{"compound": "Mg6TiO8", "space_group": "Fm-3m", "system": "-1.5% uniaxial strain along [001]", "method": "HSE06+BSE", "ground-state direct-exciton binding energy [eV]": 1.862, "spectral position of the lowest-energy bright exciton [eV]": 3.870, "589 nm refractive index with excitonic contributions included": 1.899}
{"compound": "bcc Ar", "space_group": "Im-3m", "measured": "Ar (fcc, Fm-3m): exciton binding energy = 2.36 eV (Wannier series Rydberg, fitted for n >= 2); Ar (solid, Fm-3m): refractive index = 1.29 (20 K)", "method": "HSE06+BSE", "ground-state direct-exciton binding energy [eV]": 2.477, "spectral position of the lowest-energy bright exciton [eV]": 7.708, "589 nm refractive index with excitonic contributions included": 1.395}
{"compound": "tetragonal Cs2AlH5", "space_group": "P4/mmm", "method": "HSE06+BSE", "ground-state direct-exciton binding energy [eV]": 0.914, "589 nm refractive index with excitonic contributions included": 2.020}
{"compound": "tetragonal HfGeO4", "space_group": "I-4m2", "method": "HSE06+BSE", "ground-state direct-exciton binding energy [eV]": 0.696, "spectral position of the lowest-energy bright exciton [eV]": 4.545, "589 nm refractive index with excitonic contributions included": 2.031}
{"compound": "rhombohedral CaPS3", "space_group": "R-3", "method": "HSE06+BSE", "ground-state direct-exciton binding energy [eV]": 0.591, "589 nm refractive index with excitonic contributions included": 2.394}
{"compound": "InVO4", "space_group": "Cmcm", "method": "HSE06+BSE", "ground-state direct-exciton binding energy [eV]": 1.049, "spectral position of the lowest-energy bright exciton [eV]": 3.745, "589 nm refractive index with excitonic contributions included": 2.104}
{"compound": "orthorhombic CdZrF6", "space_group": "Cmme", "system": "fixed PbZrF6 cell", "method": "HSE06+BSE", "ground-state direct-exciton binding energy [eV]": 1.250, "spectral position of the lowest-energy bright exciton [eV]": 5.249, "optical absorption threshold at 10 per micron [eV]": 5.149, "reflectivity at 589 nm [%]": 6.527, "refractive index n (λ = 589 nm)": 1.686}
{"compound": "rhombohedral Ba2ScBiO6", "space_group": "R-3", "method": "HSE06+BSE", "ground-state direct-exciton binding energy [eV]": 0.564, "589 nm refractive index with excitonic contributions included": 2.233}
{"compound": "rhombohedral K2RbBiF6", "space_group": "R3", "system": "(11-20) biaxial strain, ε = +1%", "method": "HSE06+BSE", "ground-state direct-exciton binding energy [eV]": 2.079, "spectral position of the lowest-energy bright exciton [eV]": 4.190, "589 nm refractive index with excitonic contributions included": 1.612}
{"compound": "RbI", "space_group": "F-43m", "measured": "RbI (Fm-3m): refractive index = 1.6474 (at 589.3 nm); RbI (phase not stated): exciton binding energy = 0.58 eV (10 K)", "method": "HSE06+BSE", "ground-state direct-exciton binding energy [eV]": 1.329, "spectral position of the lowest-energy bright exciton [eV]": 3.534, "589 nm refractive index with excitonic contributions included": 1.735}
{"compound": "monoclinic Ca2PbCl6", "space_group": "C2/m", "system": "fixed Ca2PbBr6 cell", "method": "HSE06+BSE", "ground-state direct-exciton binding energy [eV]": 1.127, "spectral position of the lowest-energy bright exciton [eV]": 3.881, "589 nm refractive index with excitonic contributions included": 1.915}
{"compound": "CsRbNaAlH6", "space_group": "F-43m", "method": "HSE06+BSE", "ground-state direct-exciton binding energy [eV]": 0.565, "589 nm refractive index with excitonic contributions included": 2.030}
{"compound": "rhombohedral KAsF6", "space_group": "R-3", "system": "-1.5% strain applied along the [0001] axis", "method": "HSE06+BSE", "ground-state direct-exciton binding energy [eV]": 3.602, "spectral position of the lowest-energy bright exciton [eV]": 5.780, "589 nm refractive index with excitonic contributions included": 1.480}
{"compound": "orthorhombic ScInSi2O7", "space_group": "Imma", "method": "HSE06+BSE", "ground-state direct-exciton binding energy [eV]": 0.571, "589 nm refractive index with excitonic contributions included": 2.045}
{"compound": "rhombohedral Rb3SbF6", "space_group": "R3", "system": "(0001) biaxial strain, ε = -2%", "method": "HSE06+BSE", "ground-state direct-exciton binding energy [eV]": 1.844, "spectral position of the lowest-energy bright exciton [eV]": 3.775, "589 nm refractive index with excitonic contributions included": 1.658}
{"compound": "KBa2O6Br", "space_group": "R-3", "method": "HSE06+BSE", "ground-state direct-exciton binding energy [eV]": 1.657}
{"compound": "NO2", "space_group": "Im-3", "system": "at 1 GPa", "method": "HSE06+BSE", "ground-state direct-exciton binding energy [eV]": 3.701, "spectral position of the lowest-energy bright exciton [eV]": 3.300}
{"compound": "rhombohedral Cs3InF4", "space_group": "R3m", "method": "HSE06+BSE", "ground-state direct-exciton binding energy [eV]": 1.214, "spectral position of the lowest-energy bright exciton [eV]": 3.309, "589 nm refractive index with excitonic contributions included": 1.924}
{"compound": "SiCl3", "space_group": "R-3", "method": "HSE06+BSE", "ground-state direct-exciton binding energy [eV]": 2.068, "spectral position of the lowest-energy bright exciton [eV]": 4.453, "optical absorption threshold at 10 per micron [eV]": 4.602, "reflectivity at 589 nm [%]": 7.532, "refractive index n (λ = 589 nm)": 1.756}
{"compound": "trigonal Sr3Ga3Ge2TaO14", "space_group": "P321", "method": "HSE06+BSE", "ground-state direct-exciton binding energy [eV]": 0.782, "spectral position of the lowest-energy bright exciton [eV]": 4.655, "589 nm refractive index with excitonic contributions included": 1.936}
{"compound": "ordered Hf0.5Zr0.5O2", "space_group": "I-4m2", "method": "HSE06+BSE", "ground-state direct-exciton binding energy [eV]": 0.589, "spectral position of the lowest-energy bright exciton [eV]": 5.108, "589 nm refractive index with excitonic contributions included": 2.141}
{"compound": "tetragonal CO2", "space_group": "P42/mnm", "system": "at 6 GPa", "measured": "CO2 (solid, Pa-3) at ambient pressure: refractive index = 1.41 (at 589 nm)", "method": "G0W0+BSE", "ground-state direct-exciton binding energy [eV]": 3.963, "589 nm refractive index with excitonic contributions included": 1.600}
{"compound": "orthorhombic CF4", "space_group": "Cmc21", "system": "at 1 GPa", "method": "HSE06+BSE", "ground-state direct-exciton binding energy [eV]": 3.501, "spectral position of the lowest-energy bright exciton [eV]": 9.475, "589 nm refractive index with excitonic contributions included": 1.362}
{"compound": "cubic Cs2SiF6", "space_group": "Fm-3m", "system": "(111) biaxial strain, ε = +2%", "measured": "unstrained Cs2SiF6 (Fm-3m): refractive index = 1.38 (at 589.3 nm)", "method": "evGW0+BSE", "ground-state direct-exciton binding energy [eV]": 1.704, "589 nm refractive index with excitonic contributions included": 1.399}